C10H8N2O4S in P-1; r²SCAN+rVV10; effective mass of electrons: 3.40 m₀
Ca2PdPt3Ge4 in P-4m2, (100) surface, terminated by CaPdPtGe2 over CaPt2Ge2; DFT-r2SCAN; WF: 4.08 eV
Rb4LiF6 in Cc; DFT-r2SCAN; E_above_hull: 81 meV atom⁻¹; E_coh per atom: 3.51 eV per atom; mass per unit volume: 3.25 g/cc
NbO2 in I41/a; DFT-PBEsol; computed smallest direct gap: 0.422 eV
VNi2Ag in P4/mmm; DFT-HSE06; computed bandgap: 0.00 eV
KNaB2Cl8 in R-3; DFT-HSE06; computed Eg (direct): 7.49 eV; computed band gap in the presence of spin-orbit coupling: 7.46 eV
silver tetrafluoroaurate in C2/c; r²SCAN+rVV10; average volume per atom: 13.5 Å³ per atom [expt.: AgAuF4 (I4/mcm): volume 15.12 Å³/atom (diffraction)]
SrAgIn2Ge in I4mm; PET-MAD-S 1.6 (machine-learned potential); average volume per atom: 24.8 Å³ per atom
TaC(100) covered by Mg(10-10); r²SCAN+rVV10; work of separation W_sep: 1.65 J/m²; d_min (film–substrate): 2.18 angstrom; contact potential across the interface: -0.0230 eV
Fe8Pt4NiPd in Amm2; SevenNet-l3i5 (machine-learned potential); S-wave velocity of the polycrystalline material: 2.595 km/s; Debye temperature from elastic constants: 377.2 K
CaYPt2Cd in C2; PET-OMAD-S (machine-learned potential); maximum zone-centre phonon frequency ω_max of the modelled cell: 231.0 cm^-1; ΔH_mix relative to Ca2Pt2Cd (Immm) and Y2Pt2Cd (Immm): 2.672 meV atom⁻¹
Ti4WN5 in I4/mmm; DFT-r2SCAN; density of states within about 0.2 eV of the Fermi energy: 0.439 states/eV per atom